First-principles data

Pb3Zn3PoO6(PO4)2 (space group P321) by r²SCAN shifted to the HSE06 gap -> refractive index at long wavelengths 1.97, electronic permittivity 3.88, refractive index at 589 nm 2.03, birefringence at long wavelengths 0.010, birefringence at 589 nm 0.016, Abbe number 21
GaRhMg3 (space group Cmcm, no. 63) by r²SCAN -> states at the Fermi level 0.25 per eV per atom
Nb3TaLi4O12 (11-20) (space group R3, no. 146), a half layer of O termination above a half layer of O and 2 O, from the bulk band edges by r²SCAN -> surface ionization energy 8.5 eV
Sn4Al3AgBa2 (space group P-4m2, no. 115) by r²SCAN -> interband ε2 (3 eV) 18, interband ε2 (5 eV) 4.9
Au2RhIn (space group I-4m2) by r²SCAN -> energy of formation -0.2 eV/atom
Mg2Si(110) grown on CaCN2(01-12) by r²SCAN+rVV10 with HSE06 band edges -> valence offset (film less substrate) 2.53 eV, conduction offset (film less substrate) -1.79 eV
Cu2CaO2 (space group I4_1/amd, no. 141), conduction-band electrons by r²SCAN + SOC -> highest power factor over relaxation time (with a coefficient of at least 100 microvolt per K, 300 K) 2.1 ×10¹⁰ W/(m K² s), highest power factor over relaxation time (with a coefficient of at least 100 microvolt per K, 600 K) 5.7 ×10¹⁰ W/(m K² s)
HgTi2I2Br2 (space group C2/m, no. 12) by GGA-PBEsol -> volume 29 Å³/atom
Rb2H6TeO10S (space group P2_1/c, no. 14) by r²SCAN -> electron density of states mass 0.87 m_e, effective density of conduction states at 300 K 2.1e+19 per cm³, distance to the next conduction band 0.28 eV, hole density of states mass 32 m_e, effective density of valence states at 300 K 4.6e+21 per cm³, distance to the next valence band 0.00 eV
ZnBiLiO4 (space group Imma, no. 74) by r²SCAN -> energy above hull 33 meV/atom, cohesive energy 3.78 eV/atom, density 6.66 g/cm³, formation energy with spin-orbit coupling -1.329 eV/atom
Sn3InMn8S16 (121) (space group Pmmm, no. 47) by r²SCAN (remark: perhaps lowered by a distortion) -> surface energy 0.6 J/m2
Cu2Sr5O8 (110) (space group I4/mmm, no. 139), a half layer of Sr termination above 4 O, from the bulk band edges by r²SCAN (remark: The ionisation energy lies outside the usual range, so it may be wrong) -> surface ionization energy 1.3 eV
Y8CuAl2 (space group C2/m) by r²SCAN -> log moment slope with log volume 7.56, hydrostatic bulk modulus 47.8 GPa
Ac2O3 (actinium oxide) (space group P-3m1, no. 164), mobile holes (h⁺) by HSE06 + SOC -> highest power factor over relaxation time (300 K) 30 ×10¹⁰ W/(m K² s), highest power factor over relaxation time (600 K) 45 ×10¹⁰ W/(m K² s), highest power factor over relaxation time (900 K) 49 ×10¹⁰ W/(m K² s)
Rb2CuCl2F2 (space group I4/mmm) by r²SCAN+U -> field gradient Vzz (F) 9.68 ×10²¹ V/m², field gradient's asymmetry (F) 0.18
LuO2H2Cl (space group P2_1/m, no. 11) by rev-vdW-DF2 -> density 5.90 g/cm³, energy above competing phases -31 meV/atom
ZnAgCu (space group Imm2, no. 44) by r²SCAN -> permittivity at 633 nm (ε1) -19, permittivity at 633 nm (ε2) 3.3
Ba8Sb5Te (space group I-4), neutral Ba vacancy (site 1 of 2), 28-atom cell by r²SCAN -> density of states within about 0.4 eV of the Fermi level 0.849 states/eV per atom
TeO2 (space group P3221) by r²SCAN -> shear modulus 29 GPa, Young's modulus 70 GPa; vs experiment: TeO2 (P41212): Young's modulus 45 GPa; TeO2 (paratellurite, P41212): shear modulus 20.4 GPa (298 K, isotropic average)
VPdAs (space group P-62m) by LDA -> density 8.96 g/cm³, energy above competing phases 171 meV/atom, states at Fermi level 0.98 per eV per atom
AlSc3N2 (10-11) (space group P6_3/mmc, no. 194) by r²SCAN+rVV10 -> surface energy 1.8 J/m2
CaB2O4 (calcium metaborate) (space group Pbcn, no. 60) by r²SCAN0 -> volume 11 Å³/atom; vs experiment: volume 10.98 Å³/atom (diffraction)
Mn4CaS8 (space group R-3m, no. 166) by r²SCAN -> volume 20 Å³/atom
Ni5La2C3 (space group P4/mbm, no. 127) by r²SCAN + SOC (remark: The undoped crystal's own electrons and holes change the coefficient by 10 μV/K or more up to 10²¹ per cm³ at 300 K, up to 10²¹ at 600 K and up to 10²¹ at 900 K, and the second set's often at heavier doping and lower temperature too. Those values hang on the overlap, and on giving electrons and holes the same relaxation time. r2SCAN can close a real gap) -> undoped Seebeck coefficient (a, 300 K) 56 μV/K, undoped Seebeck coefficient (a, 600 K) 57 μV/K, undoped Seebeck coefficient (a, 900 K) 38 μV/K, undoped Seebeck coefficient (c, 300 K) 23 μV/K, undoped Seebeck coefficient (c, 600 K) 0 μV/K, undoped Seebeck coefficient (c, 900 K) -17 μV/K